First-principles data

At the DFT-r2SCAN level, Rb6CdP (P3m1) shows a volume of 63.5 Å³/atom.

According to DFT-r2SCAN, LiBeBO$_{3}$ (Cc) has a volume of 7.8 Å³/atom. Experiment gives LiBeBO3 (P-1) a volume of 8.54 Å³/atom (293 K, diffraction).